First-principles data

Within DFT-PBEsol, rhombohedral C$_2$TiVZr (R3m) is found to have a lowest optical phonon frequency at Γ (imaginary shown as negative) of 147.4 cm⁻¹, a 300 K lattice-scattering resistivity in the basal plane of 22.15 μΩ·cm, a phonon-limited resistivity along the c axis at 300 K of 41.07 μΩ·cm, an electron-phonon coupling parameter of 0.396 and a mean free path of electrons at 300 K of 5.296 nm. rock-salt BaTe (Fm-3m) (-0.75% uniaxial strain along [001]) was studied in DFT-PBEsol, where its lowest optical phonon frequency at Γ (imaginary shown as negative) equals 94.07 cm⁻¹, its average lattice thermal conductivity at 300 K equals 8.202 W m⁻¹ K⁻¹, its basal-plane (⊥ c) lattice thermal conductivity at T = 300 K equals 7.878 W m⁻¹ K⁻¹, its lattice thermal conductivity κ$_L$ along c at 300 K equals 8.849 W m⁻¹ K⁻¹ and its lattice thermal conductivity (κ$_{xx}$ + κ$_{yy}$ + κ$_{zz}$)/3 at 300 K with one isotope per element equals 8.428 W m⁻¹ K⁻¹. Within DFT-PBEsol, rhombohedral InRbSe$_2$ (R-3m) is found to have a lowest optical phonon frequency at Γ (imaginary shown as negative) of 64.60 cm⁻¹. Within DFT-PBEsol, rock-salt ScAs (Fm-3m) (+1.2% biaxial strain in the (001) plane) is found to have a lowest optical phonon frequency at Γ (imaginary shown as negative) of 230.9 cm⁻¹, a 300 K lattice-scattering resistivity in the basal plane of 15.93 μΩ·cm, a phonon-limited resistivity along the c axis at 300 K of 14.45 μΩ·cm, an electron-phonon coupling parameter of 0.121 and a mean free path of electrons at 300 K of 26.41 nm. Experimentally, unstrained ScAs (Fm-3m) has a resistivity of 219 μΩ cm (powder, 300 K, four-lead). Within DFT-PBE, BN (F-43m) (-1.5% biaxial strain in the (001) plane) is found to have a lowest optical phonon frequency at Γ (imaginary shown as negative) of 1079 cm⁻¹. Within DFT-PBEsol, trigonal GaIn$_2$N$_3$ (P-3m1) (under biaxial strain of +1% in the (0001) plane) is found to have a lowest optical phonon frequency at Γ (imaginary shown as negative) of 96.25 cm⁻¹. rhombohedral AgInS$_2$ (R-3m) was studied in DFT-PBEsol, where its lowest optical phonon frequency at Γ (imaginary shown as negative) equals 76.12 cm⁻¹. Within MACE-MPA-0 (machine-learned potential), tetragonal CHfNTi (P4/mmm) is found to have a lowest optical phonon frequency at Γ (imaginary shown as negative) of 184.1 cm⁻¹. antifluorite Li$_2$S (at 1.5 GPa) was studied in DFT-PBEsol, where its lowest optical phonon frequency at Γ (imaginary shown as negative) equals 355.4 cm⁻¹, its average lattice thermal conductivity at 300 K equals 16.49 W m⁻¹ K⁻¹ and its lattice thermal conductivity (κ$_{xx}$ + κ$_{yy}$ + κ$_{zz}$)/3 at 300 K with one isotope per element equals 17.29 W m⁻¹ K⁻¹. Within DFT-PBEsol, 8H-CSi (P63mc starting geometry (form 1)) is found to have a lowest optical phonon frequency at Γ (imaginary shown as negative) of 109.4 cm⁻¹ and a basal-plane (⊥ c) lattice thermal conductivity at T = 300 K of 390.8 W m⁻¹ K⁻¹. Experimentally, CSi (6H, P63mc) has a thermal conductivity of 490 W/(m K) (single crystal, in the basal plane, 300 K, high purity). layered lithium cobaltate (R$\bar{3}$m) (-2% biaxial strain in the (10-10) plane) was studied in DFT-PBEsol, where its lowest optical phonon frequency at Γ (imaginary shown as negative) equals 252.8 cm⁻¹, its average lattice thermal conductivity at 300 K equals 34.16 W m⁻¹ K⁻¹, its basal-plane (⊥ c) lattice thermal conductivity at T = 300 K equals 46.66 W m⁻¹ K⁻¹ and its lattice thermal conductivity (κ$_{xx}$ + κ$_{yy}$ + κ$_{zz}$)/3 at 300 K with one isotope per element equals 34.90 W m⁻¹ K⁻¹. When unstrained LiCoO2 (R-3m) is measured, the thermal conductivity is 4 W/(m K) (polycrystal, 280 K, steady-state). zinc-blende GeSi (under biaxial strain of -1.6% in the (001) plane) was studied in DFT (LDA), where its lowest optical phonon frequency at Γ (imaginary shown as negative) equals 424.6 cm⁻¹. fluorite-type Cl$_2$Sr (under biaxial strain of +1% in the (001) plane) was studied in DFT-PBEsol, where its lowest optical phonon frequency at Γ (imaginary shown as negative) equals 138.0 cm⁻¹, its average lattice thermal conductivity at 300 K equals 2.504 W m⁻¹ K⁻¹, its basal-plane (⊥ c) lattice thermal conductivity at T = 300 K equals 2.500 W m⁻¹ K⁻¹, its lattice thermal conductivity κ$_L$ along c at 300 K equals 2.512 W m⁻¹ K⁻¹ and its lattice thermal conductivity (κ$_{xx}$ + κ$_{yy}$ + κ$_{zz}$)/3 at 300 K with one isotope per element equals 2.521 W m⁻¹ K⁻¹. As measured, unstrained Cl2Sr (Fm-3m) has a thermal conductivity of 2.2074 W/(m K) (ceramic, 299.01 K, hot pressed with 3 vol% TiO2, corrected for TiO2 and radiation, radial heat flow) and a thermal conductivity of 2.3 W/(m K) (300 K). Within PW91, tetragonal Nb$_3$W (P4/mmm) is found to have a lowest optical phonon frequency at Γ (imaginary shown as negative) of 105.6 cm⁻¹. Within RPBE, cubic diamond (C) (-0.8% strain applied along the [001] axis) is found to have a lowest optical phonon frequency at Γ (imaginary shown as negative) of 1285 cm⁻¹. rhombohedral NTiW (R3m) was studied in SevenNet-l3i5 (machine-learned potential), where its lowest optical phonon frequency at Γ (imaginary shown as negative) equals 131.4 cm⁻¹.